Q: What does PBEsol give for alpha-NiMoO4 (C2/m, No. 12) (+1.6% equibiaxial strain in (100))?
A: The magnetic moment per atom is 0.33 Bohr magnetons per atom.

Q: What does HSE06 give for MnZnCl2 (C2/m, No. 12) (remark: doubtful: it relaxed to a cell whose proportions differ from the given one's by over 8%)?
A: The magnetic moment per atom is 0.00 Bohr magnetons per atom.

Q: What does r2SCAN give for olivine Fe2GeS4?
A: The magnetic moment per atom is 0.00 Bohr magnetons per atom.

Q: What does r2SCAN give for BaCoZnAs2 (Imma, No. 74)?
A: The magnetic moment per atom is 0.00 Bohr magnetons per atom.

Q: What does WC give for AuCrS2 (R-3m, No. 166) (+2% (10-10) biaxial strain, out-of-plane dimension fixed)?
A: The magnetic moment per atom is 0.00 Bohr magnetons per atom.

Q: What does r2SCAN give for Fe2Ni3 (R-3m, No. 166)?
A: The magnetic moment per atom is 1.56 Bohr magnetons per atom.
Experimentally, Fe0.4Ni0.6 (alloy, Fm-3m) has a saturation moment per atom of 1.5 μB (magnetisation).

Q: What does r2SCAN+rVV10 give for Cs3Rb2(O2)4 (C2/m, No. 12)?
A: The magnetic moment per atom is 0.23 Bohr magnetons per atom.

Q: What does r2SCAN+U give for PdCrF6 (P-1)?
A: The magnetic moment per atom is 0.00 Bohr magnetons per atom.

Q: What does HSE12s give for SiMnSe4 (C2/m) (+1% biaxial strain in the (100) plane)?
A: The magnetic moment per atom is 0.50 Bohr magnetons per atom.

Q: What does HSE12s give for CrAsS2 (C2/m)?
A: The magnetic moment per atom is 0.00 Bohr magnetons per atom.

Q: What does r2SCAN give for MgPd4Au4 (I4/mmm, No. 139)?
A: The magnetic moment per atom is 0.00 Bohr magnetons per atom.

Task: estimate the r2SCAN result for Ba2CaF8 (Cm, No. 8).
Answer: magnetic moment per atom 0.18 Bohr magnetons per atom

Task: estimate the r2SCAN result for DyIrSi3 (I4mm, No. 107) (+1% strain applied along the [100] axis) (remark: doubtful: the cells may be in different spin or electronic states, so their differences needn't come from the stated change).
Answer: magnetic moment per atom 0.93 Bohr magnetons per atom

Q: What does r2SCAN give for IrB (Cmcm, No. 63)?
A: The magnetic moment per atom is 0.00 Bohr magnetons per atom.

Q: What does HSE06 give for Mn2GeSn (P4/mmm) (on the lattice of Mn2GeAl)?
A: The magnetic moment per atom is 1.32 Bohr magnetons per atom.

Q: What does r2SCAN+rVV10 give for AgZnGaTe3 (Cm)?
A: The magnetic moment per atom is 0.00 Bohr magnetons per atom.

Task: estimate the r2SCAN+U result for CaCu3Co4O12 (Im-3, No. 204).
Answer: magnetic moment per atom 0.02 Bohr magnetons per atom

Q: What does HSE06 give for URh2Si2 (Fmmm)?
A: The magnetic moment per atom is 0.00 Bohr magnetons per atom.

Q: What does r2SCAN+rVV10 give for Sr5CaAs4 (Fdd2, No. 43)?
A: The magnetic moment per atom is 0.00 Bohr magnetons per atom.

Task: estimate the TM result for Co7Sn (Fm-3m) (+2.4% uniaxial strain along [110]).
Answer: magnetic moment per atom 1.33 Bohr magnetons per atom

Q: What does r2SCAN+U give for Ca3Cr2O7 (Cmc21)?
A: The magnetic moment per atom is 0.00 Bohr magnetons per atom.

Q: What does r2SCAN+U give for MgCrF5 (C2/c, No. 15) (remark: the magnetic order is undecided)?
A: The magnetic moment per atom is 0.43 Bohr magnetons per atom.

Task: estimate the r2SCAN result for VRh2Pt (Amm2, No. 38).
Answer: magnetic moment per atom 0.00 Bohr magnetons per atom

Q: What does r2SCAN+U give for MgMnZr2O6 (R3, No. 146)?
A: The magnetic moment per atom is 0.00 Bohr magnetons per atom.